DFT results

Calculations on CaPd5C3 (P1) with r²SCAN yield a ρ_calc of 7.97 g/cm3, a formation energy with respect to competing phases of 72 meV/atom, a cohesive energy of the solid of 5.23 eV per atom and an electronic DOS g(EF) of 0.73 per eV per atom.
Calculations on Al3AsSe2S (Cm) (temperature: 300) with r2SCAN+rVV10 yield a r2SCAN BTE lattice thermal conductivity along c at room temperature of 10.32 W/(m·K).
Calculations on Al(OH)2At·2H2O (C2/c) with r2SCAN+rVV10 yield an enthalpy of formation of -1.4 eV per atom.
Calculations on Ba4Ni3H12 (Im-3m) (wavelength: 555, thickness: 200) with PBEsol, for the best-conducting or the mean polarisation (remark: above a zero of ε1 at 0.33 eV that is too damped to count) yield a lowest plasmon energy (best-conducting or mean polarization) of 1.59 eV.
Calculations on CaYbNi4Ge2 (P-6m2) with r²SCAN yield a spectral extent of optical hyperbolicity of 0.00 eV and a mean interband ε″ (800–2500 nm) of 21.
With r²SCAN, we obtain for Sr2IrSn6 (Amm2) a spectral extent of optical hyperbolicity of 0.00 eV and a mean interband ε″ (800–2500 nm) of 30.
With r²SCAN, we obtain for Y3Ir7Ga2 (R-3m) a L* of 83, an a* of -1, a CIELAB b* of 2 and a chroma (C*ab) of 2.
With r²SCAN, we obtain for La2ScRhO6 (P21/c) (at 600 kelvin) a phononic part of the thermal conductivity for heat flow along the crystallographic a axis of 2.6 W/(m·K), a b-axis lattice thermal conductivity of 2.4 W/(m·K) and a lattice part of the thermal conductivity along c of 2.6 W/(m·K).
With r2SCAN+rVV10, we obtain for Fr2RbBiBr6 (P21/c) a formation energy relative to the convex hull of 25 meV/atom, a ρ_calc of 4.82 g/cm3 and a spin-orbit-corrected formation energy per atom of -1.522 eV per atom.
With r²SCAN, we obtain for Ti2AgN (Cmcm) a ⟨V_Bader⟩(Ti) of 10.4 Å³, a ⟨V_Bader⟩(Ag) of 21.4 Å³ and a ⟨V_Bader⟩(N) of 11.4 Å³.
Calculations on YZr2Co9 (R-3m) with r²SCAN yield a Fermi-level density of states of 1.07 per eV per atom.
With LDA, we obtain for Ca2PtN2 (I4/mmm) an enthalpy of formation of -0.9 eV per atom.
With r²SCAN, we obtain for Sc4CoNi3 (P4/mmm) a maximum integrated spin magnetization within an atomic sphere of 1.31 μB.
Calculations on BaCuScSe3 (Cmcm) with HSE06 yield a calculated direct band gap of 1.75 eV.
Calculations on Nb2SiTe4 (P21/c) with r2SCAN+rVV10 yield a ratio of bulk modulus to shear modulus of 1.46, a speed of sound (longitudinal) of 3.42 km/s, a transverse speed of sound of 2.05 km/s, a mean sound velocity vm of 2.27 km/s, a Debye temperature (ΘD) of 228 K and a minimal lattice thermal conductivity (k_min) of 0.48 W/(m·K).
Calculations on PtSe2 (R-3m) (at 300 K) with r2SCAN+rVV10 yield a phononic part of the thermal conductivity for heat flow along the crystallographic a axis of 87 W/(m·K), a b-axis lattice thermal conductivity of 87 W/(m·K) and a lattice part of the thermal conductivity along c of 2.4 W/(m·K). Measurements on PtSe2 (P-3m1) find a thermal conductivity of 39.3 W/(m K) (in the basal plane, 119 nm thick flake, from Eg mode, optothermal Raman) and a thermal conductivity of 4.6 W/(m K) (give or take 0.7, along c, at room temperature, by frequency-domain thermoreflectance, on a bulk crystal).